Calculated properties

[r2SCAN+rVV10] ordered Cd0.75Zn0.25Te (P-43m): electron density-of-states effective mass = 0.10 m_e, CB effective density of states at 300 K = 7.9e+17 cm⁻³, splitting between the lowest and second-lowest conduction bands = 1.37 eV, hole mass = 0.60 m_e, DOS effective mass m*_DOS (holes) = 1.8 m_e, Nv at 300 K = 6.1e+19 cm⁻³
[r2SCAN meta-GGA] Zr3N4 (zirconium nitride) (Pnma): distance to the convex hull = 0.0 meV/atom, cohesive energy = 6.98 eV per atom, density ρ = 6.30 g/cc [experiment: Zr3N4 (phase not stated): density 5.9 g/cm³]
[HSE06 hybrid DFT] TiRhAu (C2/c): wavenumber of the lowest-lying optical phonon at the Brillouin zone centre (negative if imaginary) = 62.06 cm⁻¹
[r2SCAN+rVV10] a-Hf0.6Al0.4O0.72N0.72 (remark: a learned potential made the glass): mean Born charge of Al = 2.94 e, mean Born charge of Hf = 4.62 e, mean Born charge of N = -3.00 e, mean Born charge of O = -2.48 e
[r2SCAN meta-GGA] W3Mo (Immm), (101) surface, ending in half a plane of Mo over W: outward relaxation of surface Mo atoms relative to the slab center = -0.18 Å
[r2SCAN meta-GGA] RbZr2N3 (rubidium zirconium nitride) (P-3m1): formation energy per atom = -1.50 eV per atom
[HSE06 hybrid DFT] SrB2S4 (P21/c), Be on B's site, site 4e at 0.47 0.58 0.57 (remark: further charges may be stable): trap level Et − Ev (0/+1) = 0.29 eV, trap depth Ec − Et (0/+1) = 3.54 eV, trap level Et − Ev (-1/0) = 0.39 eV, trap depth Ec − Et (-1/0) = 3.44 eV
[r2SCAN meta-GGA] Ta-Mn-Ru compound TaMnRu2 (P4/mmm): size of the Mn NMR quadrupolar coupling CQ = 1.47 MHz, highest NQR transition frequency for Mn = 0.440 MHz, Vzz(Ru) = -4.23 ×10²¹ V/m², EFG asymmetry (Ru) = 0.56, size of the Ru NMR quadrupolar coupling CQ = 47.1 MHz, highest NQR transition frequency for Ru = 13.4 MHz
[r2SCAN meta-GGA] LaRhGe (P21/c): L* value = 77, a* value = 0.00, b* = 1, chroma in the CIE L*a*b* colour space = 1
[HSE06 hybrid DFT] K3GeO3NH2 (P-1): high-frequency dielectric constant ε∞ = 2.55, RI = 1.60, optical birefringence = 0.010, below-gap reflectance = 0.053, optical polarizability = 12.0 Å³ per formula unit
[r2SCAN shifted to the HSE06 gap] CaZrO3 (Cmcm): lowest photon energy with direct absorption coefficient α_dir ≥ 1 μm⁻¹ = 5.57 eV, calculated absorption edge offset above Eg = 0.36 eV, lowest photon energy with direct absorption coefficient α_dir ≥ 10 μm⁻¹ = 5.94 eV, α at 589 nm (direct transitions only) = 0.00 per μm, ideal solar cell efficiency η (thickness L = 0.5 μm, direct absorption) = 0.0 %
[r2SCAN+rVV10 and r2SCAN] alpha-V2O5: Raman shift of the strongest line = 153 cm⁻¹, integrated intensity of the strongest Raman line as a percentage of the total = 30, scattering efficiency of the most intense Raman band = 2300 ×10⁻⁹ per cm per sr, spectrally integrated Raman efficiency (all bands) = 7700 ×10⁻⁹ per cm per sr, average electronic dielectric constant = 5.26 [experiment: electronic permittivity 4]
[r2SCAN meta-GGA] ScInAs2O8 (I-4m2): distance to the convex hull = 15 meV/atom, cohesive energy = 4.93 eV per atom, density ρ = 5.13 g/cc
[r2SCAN meta-GGA] Y2ScInN4 (C2/m), neutral Sc vacancy (site 1 of 2), 32-atom cell: total spin moment per cell = 3 Bohr magnetons, maximum site-projected spin moment = 0.468 Bohr magnetons
[r2SCAN+rVV10] rhombohedral Ti8C5(01-12)/cubic MgO(100): minimum interfacial distance = 2.12 Å, potential step due to the interface dipole = 2.18 eV
[r2SCAN+rVV10] RbTlTe (rubidium thallium telluride) (Pnma): formation energy per atom = -0.80 eV per atom
[r2SCAN+rVV10] MnInGaS4 (manganese indium gallium sulfide) (R3m), for T = 600 K: median group velocity vg of the heat carriers in the most thermally resistive direction = 1.5 km s⁻¹, median τ of heat-carrying phonons along the direction of lowest κ = 25 ps
[r2SCAN shifted to the HSE06 gap] AgBi6O20P4 (P-1): calculated absorption edge offset above Eg = 0.13 eV, lowest photon energy with direct absorption coefficient α_dir ≥ 10 μm⁻¹ = 5.37 eV, α at 589 nm (direct transitions only) = 5.1 per μm, ideal solar cell efficiency η (thickness L = 0.5 μm, direct absorption) = 21.5 %
[r2SCAN+U] NaBaFeAmO6 (F-43m): average Bader volume of Na = 9.5 Å³, average Bader volume of Ba = 21.3 Å³, average Bader volume of Fe = 7.3 Å³, average Bader volume of Am = 13.5 Å³, average Bader volume of O = 13.9 Å³
[r2SCAN+rVV10] In3Br4 (indium bromide) (Pm-3m): unscreened plasma frequency along a = 3.31 eV, b-axis plasma frequency = 3.31 eV, intraband plasma frequency for c-axis polarisation = 3.31 eV, largest plasma energy ħω_p along any direction = 3.31 eV
[r2SCAN meta-GGA] AgZrF6 (silver zirconium fluoride) (P-1): max. atomic-sphere spin moment ms = 0.63 Bohr magnetons
[HLE16] ordered In0.5Ga0.5N (I-42d), -0.5% equibiaxial strain in (001): calculated lowest direct bandgap = 1.303 eV [experiment: In0.5Ga0.5N (alloy, wurtzite, P63mc): band gap 1.75 eV (film, 295 K, optical absorption)]
[r2SCAN+rVV10] P63mc CdSe(0001)A on R-3 Zn2SiO4(21-31), fit 3: work of separation W_sep = 0.859 J m-2, minimum interfacial distance = 2.22 Å, potential step due to the interface dipole = -0.604 eV
[SevenNet-0 (machine-learned potential)] Cu2ScAlSe4 (copper scandium aluminum selenide) (I-42m) (remark: without LO-TO splitting): highest Γ-point phonon frequency = 332 cm⁻¹